Simulation summary

compound, space group, functional, remark, bulk over shear modulus, longitudinal sound speed [km/s], transverse sound speed [km/s], mean sound speed [km/s], Debye temperature [K], minimum lattice thermal conductivity [W/(m K)], expt.
CuGaTe2, P3m1, r²SCAN+rVV10, "metallic, and in good metals electrons carry most of the heat", 2.60, 3.72, 1.87, 2.10, 208, 0.46, "CuGaTe2 (I-42d): longitudinal speed of sound = 3.985 km/s (polycrystal, ultrasonic pulse-echo), transverse speed of sound = 2.072 km/s, mean speed of sound = 2.312 km/s (Debye average of the speeds of sound); CuGaTe2 (chalcopyrite, I-42d): Debye temperature = 183 K"
RhCo₂Hf₃, "P4/mmm, tetragonal", DFT (r2SCAN), "metallic, and in good metals electrons carry most of the heat", 2.27, 4.52, 2.38, 2.66, 312, 0.80, -
Y₅Si₂Sb₂, "Cmce, orthorhombic", r²SCAN+rVV10, "metallic, and in good metals electrons carry most of the heat", 1.66, 4.69, 2.71, 3.01, 303, 0.64, -
rock salt thulium nitride, -, DFT (r2SCAN), -, 1.26, 5.91, 3.67, 4.04, 503, 1.3, -
Ga₄Rh₂LaCa, "Amm2, orthorhombic", DFT (r2SCAN), "metallic, and in good metals electrons carry most of the heat", 2.74, 3.99, 1.97, 2.22, 245, 0.61, -
AuRhTa₆, "Pm3̄, cubic", DFT (r2SCAN), "metallic, and in good metals electrons carry most of the heat", 2.18, 4.69, 2.51, 2.80, 322, 0.81, -
zirconium ditelluride, "P6₃mc, hexagonal", r²SCAN+rVV10, "metallic, and in good metals electrons carry most of the heat", 1.67, 2.77, 1.60, 1.78, 167, 0.33, -
Y3Mg8, R-3m, DFT (r2SCAN), "metallic, and in good metals electrons carry most of the heat", 1.51, 5.33, 3.16, 3.50, 356, 0.76, -
TiNa₈P₄, "Fd3̄m, cubic", DFT (r2SCAN), -, 1.76, 5.20, 2.96, 3.29, 344, 0.76, -
Os₂La₃O₁₀, "C2/m, monoclinic", DFT (r2SCAN), -, 2.32, 5.10, 2.67, 2.99, 377, 1.0, -
CaB₂S₄, "Cc, monoclinic", DFT (r2SCAN), -, 1.89, 5.19, 2.89, 3.22, 359, 0.86, -
C₁₃H₁₅AlN₂, "P1̄, triclinic", r²SCAN+rVV10, -, 2.04, 3.70, 2.02, 2.25, 321, 0.99, -
Y3Ge2Si2, C2/m, DFT (r2SCAN), "metallic, and in good metals electrons carry most of the heat", 1.70, 5.41, 3.11, 3.45, 371, 0.84, -
Nb₂ScMgN₄, "P2/m, monoclinic", DFT (r2SCAN), "metallic, and in good metals electrons carry most of the heat", 1.61, 8.69, 5.07, 5.62, 761, 2.2, -
HfP2Se6, R3, r²SCAN+rVV10, -, 1.39, 2.74, 1.66, 1.83, 182, 0.38, -
GaSO₄F, "P1̄, triclinic", DFT (r2SCAN), -, 1.72, 5.62, 3.21, 3.57, 472, 1.3, -